First-principles data

1. bismuth(I) bromide [Pnma, #62]: r²SCAN+rVV10 volume 34.5 Å3/atom [experiment: BiBr (C2/m): volume 33.90 Å³/atom (diffraction)]
2. Li2PtIn [F-43m, #216]: PET-OMAD-S (machine-learned potential) volume 15.6 Å3/atom
3. PtS2Br6 [P-1]: r²SCAN+rVV10 volume 28.3 Å3/atom
4. Hg5Cd3Se4 [P3m1]: r²SCAN+rVV10 volume 27.1 Å3/atom
5. ZrSiC2 [P3m1, #156], -1.2% uniaxial strain along [11-20]: r2SCAN meta-GGA volume 13.3 Å3/atom
6. zinc-blende CdSe [F-43m], -0.5% biaxial strain in the (001) plane: PET-OMAD-S (machine-learned potential) volume 28.1 Å3/atom [experiment: unstrained CdSe (P63mc): volume 28.05 Å³/atom (diffraction)]
7. BaHgTeSe [Cmc2_1, #36]: vdW-DF-cx volume 32.5 Å3/atom
8. K2ScTe2F [P6_3/mmc, #194]: r²SCAN+rVV10 volume 28.1 Å3/atom